## zinc-blende SrO (F-43m)
AM05 results
volume: 21.4 Å^3/atom
experiment: SrO (Fm-3m): volume = 17.18 Å³/atom (diffraction)

## Fr5NbO4F2 (Amm2)
r²SCAN+rVV10 results
volume: 27.3 Å^3/atom

## ordered OsAl1.5Ga0.5 (C2)
vdW-DF3-opt1 results
volume: 14.0 Å^3/atom

## Pt3Ni (P4/mmm)
EAM (force field) results
volume: 13.9 Å^3/atom